First-principles data

* monoclinic CaO4SiSr (P21/c): PBEsol ΔSCF, scaled to measurement estimated energy of Ce³⁺'s lowest 4f-5d absorption 3.95 eV
* tetragonal Ba2Cl2H5KLi2 (I4/mmm): r2SCAN+U ΔSCF, scaled to measurement estimated energy of Ce³⁺'s lowest 4f-5d absorption 3.28 eV